- Eu2OI2 (Ibam, Z = 4, single crystal, single-crystal diffraction): unit-cell volume (experimental) 630.1 Å³
- Sr2B8Ru7 (P42/m, Z = 2, diffraction): unit-cell volume (experimental) 421.7 Å³
- NbB2 (AlB2-type hexagonal, P6/mmm, Z = 1, powder XRD): unit-cell volume (experimental) 27.4 Å³
- La2CuO4 (tetragonal, I4/mmm, 14 atoms per cell, tetragonal approximation of orthorhombic structure): unit-cell volume (experimental) 191.3 Å³
- Bi4Ge3O12 (I-43d, 76 atoms per cell, X-ray diffraction): unit-cell volume (experimental) 1162 Å³
- CoFeCrGe (F-43m, Z = 4, 295 K, X-ray diffraction): unit-cell volume (experimental) 192.1 Å³
- Cu3Bi(SeO3)2O2I (orthorhombic Pmmn, Pmmn, 30 atoms per cell, 300 K, diffraction): unit-cell volume (experimental) 463 Å³
- U2TeN2 (I4/mmm, 10 atoms per cell, diffraction): unit-cell volume (experimental) 197.3 Å³
- Ni (Fm-3m, 4 atoms per cell, 293 K, diffraction): unit-cell volume (experimental) 43.76 Å³
- Cs2Mo6Se6 (P63/m, Z = 1): unit-cell volume (experimental) 350.9 Å³
- C2H16B9N (P21, Z = 2, 293 K, diffraction): unit-cell volume (experimental) 502.5 Å³
- LiF (cubic, Fm-3m, 8 atoms per cell, 298 K, asymmetric X-ray film method): unit-cell volume (experimental) 65.27 Å³